Computed values

Crystal	Symmetry	Case	Theory	Remark	Result	lab value
NbCa2N3	C2/c	-3% equibiaxial strain in (010), other strain components zero	PBEsol	-	effective mass of electrons 0.89 mₑ	-
Dy2EuS4	Pnma	-	r2SCAN	-	elastic shear modulus 34.6 GPa; modulus of elasticity in tension 87.2 GPa; Poisson's coefficient ν 0.26; ρ 5.99 g/cm^3; bulk modulus (K) 58.4 GPa; elastic anisotropy (universal index) 0.37	-
Ba2NiAlN3	Cmcm	-	r2SCAN	-	ΔH_f -0.78 eV/atom	-
Pt4Mg2SrGe4	I-42m	-	r2SCAN	-	imaginary part of the dielectric constant due to interband transitions at 0.5 eV 7.9; imaginary part of the dielectric constant due to interband transitions at 0.75 eV 7.1; imaginary part of the dielectric constant due to interband transitions at 1 eV 13; imaginary part of the dielectric constant due to interband transitions at 1.25 eV 16; imaginary part of the dielectric constant due to interband transitions at 1.5 eV 19; imaginary part of the dielectric constant due to interband transitions at 2 eV 19	-
ScTi2Ru3	P4/mmm	(110) surface, 8.7 Å film	mBEEF	-	computed E_gap 0.00 eV	-
Pt2Pd9Sb	P4/mmm	-	r2SCAN	-	magnetization M 0.00 Bohr magnetons per atom	-
VMo5Ge2	P-4m2	on the lattice of TiMo5Ge2	PBEsol	-	basal-plane resistivity due to electron-phonon scattering at room temperature 21.61 micro-ohm cm; 300 K lattice-scattering resistivity along c 23.02 micro-ohm cm; electron-phonon coupling parameter 0.487; mean free path of electrons at room temperature 5.067 nm	-
ZnIr4B3	Pmmm	-	r2SCAN	-	CIELAB lightness L* 71; a* 2; CIELAB b* -2; chroma in the CIE L*a*b* colour space 3	-
CuBa2AsO	P2_1/m	-	r2SCAN+rVV10	-	elastic shear modulus 29.8 GPa; modulus of elasticity in tension 76.0 GPa; Poisson's coefficient ν 0.28; ρ 5.89 g/cm^3; bulk modulus (K) 55.8 GPa; elastic anisotropy (universal index) 0.23	-
K2PbOTe	P-1	(011) surface	r2SCAN	-	valence band maximum below the vacuum level 3.56 eV	-
Ge5Si11	Cm	Si vacancy (VSi), position 2a, x/a = 1.0, y/b = 0, z/c = 0.5	HSE06	-	(0/-1) acceptor level above the valence band 0.59 eV; (0/-1) acceptor level below the conduction band 0.46 eV; (-1/-2) double acceptor level above the valence band 0.89 eV; (-1/-2) double acceptor level below the conduction band 0.16 eV	-
IrN2	P2_1/c	biaxial ε_∥ = -2.25%, (100) plane	LDA	-	computed E_gap 0.31 eV	-
CaAgRhH6	F-43m	neutral Ag vacancy, 72-atom cell, from the pure elements	PBEsol	-	energy of formation 1.85 eV	-
SrSnI4	C2/m	-	r2SCAN+rVV10	-	average atomic basin volume of strontium from Bader analysis 20.3 Å3; average atomic basin volume of tin from Bader analysis 25.5 Å3; average atomic basin volume of iodine from Bader analysis 52.5 Å3	-
Al2Ga2B3P7	R3m	-	HSE06	-	computed E_gap 1.35 eV	-
CaAl2Te2S2	R-3m	-	HSE06	-	computed E_gap 3.15 eV	-
La6In2SnGe	F222	-	r2SCAN	-	ΔH_f -0.67 eV/atom	-
CrTaN	P4/nmm	with the lattice vectors of ZrCrN	PBEsol+DMFT	-	largest local d moment surviving at long times in the paramagnet 0.221 μB; max. instantaneous d moment 1.966 μB; QP mass enhancement 1.255	-
Pd6TeS	Amm2	-	HSE06	doubtful: it relaxed to a cell whose proportions differ from the given one's by over 8%	density of states within about 0.4 eV of the Fermi energy 0.295 states/eV per atom	-
RuCs2O2Cl4 (101) surface	I4/mmm	11.6 Å thick	MS-PBEl	-	E_vac − E_CBM 4.18 eV	-
Ca3UO6	R-3	holes	r2SCAN + SOC	-	maximum PF/τ at room temperature 6.3 ×10¹⁰ W/(m K² s); maximum PF/τ at 600 K 9.8 ×10¹⁰ W/(m K² s); maximum PF/τ at 900 K 9.3 ×10¹⁰ W/(m K² s)	-
Mo2N	Pmmn	-	HSEsol	-	volume per atom 11.5 Å3/atom	Mo2N (I41/amd): volume 11.76 Å³/atom (diffraction)
BeLiF3	C2/c	-	r2SCAN shifted to the HSE06 gap	-	energy at which direct absorption first reaches 1 per micrometre 10.82 eV; computed onset–gap separation (E_onset − E_gap) 0.11 eV; energy at which direct absorption first reaches 10 per micrometre 11.46 eV; optical absorption coefficient for vertical transitions at a wavelength of 589 nm 0.00 per μm; ideal solar cell efficiency η (thickness L = 0.5 μm, direct absorption) 0.0 %	-
Al2AsSe	P4/mmm	(001) surface	r2SCAN	-	surface formation energy 0.41 J m-2	-